Cu3 Fe1 Na4 O8 (#10) | r²SCANh | computed electronic band gap: 0.64 eV
PtTe2 (platinum ditelluride) (#186), isolated sheet, thickness of 2 layers | LDA (VWN) | computed electronic band gap: 0.00 eV; vs experiment: PtTe2 (layered 1T, P-3m1): band gap = 0.5 eV (monolayer, scanning tunneling spectroscopy)